Calculations on GaAlN2 (space group R3m) with GLLB-SC yield an electron band mass of 0.24 m_e.
Calculations on Na4Br3F (space group Pm-3m) with PBE yield an electron band mass of 0.37 m_e.
With PBEsol, we obtain for Sr4SeO3 (space group Pm-3m) an electron band mass of 0.45 m_e.
Calculations on ScYN2 (space group R3m) with revPBE (remark: doubtful) yield an electron band mass of 0.95 m_e.
Calculations on CdMgZn2Se2S2 (space group P3m1) (superlattice period 2 + 2) with PBEsol yield an electron band mass of 0.13 m_e.
With PBEsol, we obtain for BN (space group F-43m) ((111) biaxial strain, ε = -1%) an electron band mass of 0.38 m_e.
Calculations on Föppl-structure LiO with PBE yield an electron band mass of 0.88 m_e.
Calculations on α-quartz SiO2 (space group P3121) with mBJ yield an electron band mass of 0.57 m_e. Experimentally, SiO2 (amorphous) has an electron mass of 0.5 m_e (film, tunnelling effective mass, thermally grown thin oxide, Fowler-Nordheim tunnelling).
With r²SCAN, we obtain for NbSbO4 (space group C2/c) an electron band mass of 0.57 m_e.
Calculations on rock-salt PbSe ([001] axis strained uniaxially by +2.4%) with r²SCAN yield an electron band mass of 0.15 m_e. Experimentally, unstrained PbSe (Fm-3m) has an electron mass of 0.07 m_e (300 K).
Calculations on rock-salt SrTe (space group Fm-3m) ((110) biaxial strain, ε = +2.4%) with GLLB-SC (remark: doubtful) yield an electron band mass of 0.37 m_e.
Calculations on B1 LiCl (+3.6% (001) biaxial strain, out-of-plane dimension fixed) with r²SCAN yield an electron band mass of 0.46 m_e.
Calculations on Ca4TeS3 (space group Pm-3m) with LDA yield an electron band mass of 0.34 m_e.
With RPBE, we obtain for ZrSnSe4 (space group P3m1) an electron band mass of 0.45 m_e.
Calculations on 3R-CuAlO2 with PBEsol yield an electron band mass of 0.68 m_e.
With r²SCAN, we obtain for Na2Sn2O3 (space group Pmn21) an electron band mass of 0.61 m_e.
Calculations on CuAu-ordered GaAlAs2 (space group P-4m2) with r²SCAN yield an electron band mass of 0.16 m_e.
With WC, we obtain for Pb3CdTe4 (space group R-3m) an electron band mass of 0.13 m_e.
Calculations on zircon-type HfSiO4 (pressure: 3 GPa) with PBEsol (remark: doubtful) yield an electron band mass of 3.06 m_e.
Calculations on Li3Sb (space group Fm-3m) ((001) biaxial strain, ε = -0.8%) with r²SCAN yield an electron band mass of 0.36 m_e.
Calculations on zinc-blende CdTe (space group F-43m) with WC yield an electron band mass of 0.05 m_e. In experiments on it, the electron mass is 0.098 m_e (polaron mass, cyclotron resonance).
Calculations on Ga2AlP2As (space group Cm) with vdW-DF yield an electron band mass of 0.09 m_e.
With GLLB-SC, we obtain for Mg8S4Se3Te (space group P3m1) an electron band mass of 0.29 m_e.
Calculations on wurtzite InP with rSCAN yield an electron band mass of 0.08 m_e. When InP (P63mc) is measured, the electron mass is 0.078 m_e (nanostructure, along c, magneto-photoluminescence up to 29 T).